formula; space group; case; method; remark; result; lab value
Sr₃SSe₂; P-3m1; -; r2SCAN; -; volume 29.7 Å³/atom; -
FeRh4Si2; R-3m; (01-12) surface, ending in half a plane of Fe over 2 Rh; r2SCAN; -; tensile surface stress averaged over directions 2.6 N/m; -
AcZrSbO₆; P-31c; -; r2SCAN; -; volume 15.2 Å³/atom; -
Na₂InYI₆; R3; -; DD-PBE0; -; theoretical band gap 4.11 eV; -
TlPaF₆; R-3m; -; r2SCAN; -; "field gradient Vzz (Tl) 6.76 ×10²¹ V/m²; field gradient's asymmetry (Tl) 0.00; field gradient Vzz (Pa) -22.9 ×10²¹ V/m²; field gradient's asymmetry (Pa) 0.00; field gradient Vzz (F) 2.76 ×10²¹ V/m²; field gradient's asymmetry (F) 0.51"; -
GdCuAl₃; I4mm; -; r2SCAN; -; "shear modulus 55.1 GPa; Young's modulus 138 GPa; Poisson ratio 0.25; density 5.49 g/cm³; hydrostatic bulk modulus 92.4 GPa; universal anisotropy index 0.45"; -
Cs₂CaHg₂Se₄; C2/m; -; r²SCAN+rVV10; -; "energy above hull 16 meV/atom; cohesive energy 2.96 eV/atom; density 5.98 g/cm³; formation energy with spin-orbit coupling -1.177 eV/atom"; -
diamond-cubic germanium; Fd-3m; point defect H_Ge, at the defect's most favorable μ limit; r²SCAN with HSE06 band edges; further charges may be stable; "formation energy with Fermi level at valence band top (charge 0) 3.39 eV; formation energy with Fermi level at valence band top (charge -1) 3.51 eV; formation energy with Fermi level at valence band top (charge -2) 3.82 eV; formation energy with Fermi level at valence band top (charge -3) 4.41 eV"; -
Hf₂MoPt; Fm-3m; point defect Zr_Hf, with 25% zirconium; r2SCAN; -; density of states within about 0.4 eV of the Fermi level 0.393 states/eV per atom; -
ScRu on α-Ga2O3(0001); -; -; r2SCAN; -; interface energy -1.03 J/m²; -
EuRuTeO6; P-31c; -; r2SCAN; -; "plasma frequency 0.64 eV; rms Fermi velocity 0.59 ×10⁵ m/s; resistivity times mean free path 92.2 ×10⁻¹⁶ Ω m²; lowest plasma frequency 0.55 eV; highest plasma frequency 0.68 eV; resistivity times mean free path along best axis 85.7 ×10⁻¹⁶ Ω m²"; -
HfMnSi; P4/nmm; -; r2SCAN; -; volume 15.4 Å³/atom; -
Ag₅VS₄Cl₂; Amm2; -; r2SCAN; -; "elastic constant (C11) 68.3 GPa; elastic constant (C12) 41.7 GPa; elastic constant (C13) 40.6 GPa; elastic constant (C22) 69.9 GPa; elastic constant (C23) 50.6 GPa; elastic constant (C33) 65.0 GPa"; -
YPd₂Pt₃; P6/mmm; -; r2SCAN; -; "field gradient Vzz (Y) 7.78 ×10²¹ V/m²; field gradient's asymmetry (Y) 0.00; field gradient Vzz (Pd) -5.53 ×10²¹ V/m²; field gradient's asymmetry (Pd) 0.00; quadrupole coupling size (Pd) 88.3 MHz; highest NQR line (Pd) 26.5 MHz"; -
HfH2Te; R3m; -; r²SCAN shifted to the HSE06 gap; -; "theoretical onset above band gap 0.52 eV; onset of direct absorption at 10 per μm 1.36 eV; direct absorption at 589 nm 32 per μm; efficiency of an ideal solar cell 0.5 μm thick by direct absorption 16.7 %"; -
spinel zinc gallium oxide; -; -; a learned potential, Reuss's bound at 300 K, on a structure that the potential relaxed and DFT didn't; -; Reuss bulk modulus at 300 K by a learned potential 196.6 GPa; bulk modulus 233 GPa (spinel)
Si₂Te; R-3m; -; vdW-DF-cx; -; "density 4.16 g/cm³; energy above competing phases 250 meV/atom; states at Fermi level 0.44 per eV per atom"; -
Cu2GaAlSe2S2; C2; holes; HSE06 + spin-orbit coupling; -; highest power factor over relaxation time (with a coefficient of at least 100 microvolt per K, 300 K) 13 ×10¹⁰ W/(m K² s); -
AgCd₂InS₄; Cm; (001)-oriented surface, top layer Ag, then S, from the bulk band edges; r²SCAN+rVV10; -; surface electron affinity 3.81 eV; -
ScVO4; Cmcm; -; r2SCAN; -; volume 13.1 Å³/atom; ScVO4 (I41/amd): volume 11.72 Å³/atom (diffraction)
Y₂Rh₆Si; Fm-3m; -; r2SCAN; -; volume 16.4 Å³/atom; -
TlCdO(AsO4); C2/c; -; HSE06; -; "theoretical least direct gap 2.57 eV; theoretical band gap with spin-orbit coupling 2.24 eV; theoretical least direct gap with spin-orbit coupling 2.56 eV"; -
antiperovskite Mn4N; Pm-3m; -; r2SCAN; -; "log moment slope with log volume 0.61; hydrostatic bulk modulus 129 GPa"; -
RbY(TeO₃)₂; Pnma; -; r2SCAN; -; "energy above hull 0.0 meV/atom; cohesive energy 4.68 eV/atom; density 4.80 g/cm³; formation energy with spin-orbit coupling -2.027 eV/atom"; -
Co₂PtSi₂; P4/mbm; -; r2SCAN; -; "plasma frequency 3.52 eV; rms Fermi velocity 3.56 ×10⁵ m/s; resistivity times mean free path 14.9 ×10⁻¹⁶ Ω m²; lowest plasma frequency 2.90 eV; highest plasma frequency 4.50 eV; resistivity times mean free path along best axis 8.86 ×10⁻¹⁶ Ω m²"; -
Mg2Rh3In; Cmmm; -; r2SCAN; -; "colour CIELAB (L*) 78; colour CIELAB (a*) 1; colour CIELAB (b*) 1; colour CIELAB (C*) 1"; -
Cr₄WF₁₂; I4/mmm; -; r²SCAN+U shifted to the HSE06 gap; -; "theoretical onset above band gap 1.31 eV; onset of direct absorption at 10 per μm 4.32 eV; direct absorption at 589 nm 0.00 per μm; efficiency of an ideal solar cell 0.5 μm thick by direct absorption 0.4 %"; -
ordered Zr₀.₅Ti₀.₅Te; P-6m2; superlattice with a 2 + 2 repeat; PBEsol+DMFT; -; theoretical band gap 0.00 eV; -
CsAsTe₂; P2₁/c; (110)-oriented surface; r²SCAN+rVV10; -; surface energy 0.22 J/m2; -
beta-Ga2Se3; Cc; -; r²SCAN + spin-orbit coupling; -; undoped Seebeck coefficient with scattering by density of states (900 K) -864 μV/K; -
SrCa₈Bi₆; R-3; -; r²SCAN+rVV10; -; elastic constant (C15) 2.6 GPa; -
ordered Ba₀.₅Sr₀.₅Ga; P4/mmm; -; r2SCAN; -; resistivity times mean free path along worst axis 38.6 ×10⁻¹⁶ Ω m²; -